DFT results

Q: What does HSE06 give for GeSe (space group Pnma)?
A: The theoretical minimum direct band gap is 1.34 eV.
Experiment gives GeSe (orthorhombic layered, Pnma) a smallest direct gap of 1.21 eV (300 K, photoreflectance).

Q: What does r2SCAN+U+rVV10 give for spinel Co₂SiO₄?
A: The theoretical minimum direct band gap is 2.58 eV.

Task: estimate the HSE06 result for Ba₂PbHfO₆ (space group R3̄, #148).
Answer: theoretical minimum direct band gap 3.92 eV

Q: What does r2SCAN+rVV10 give for BaMn2Bi2 (space group Pnma)?
A: The theoretical minimum direct band gap is 0.98 eV.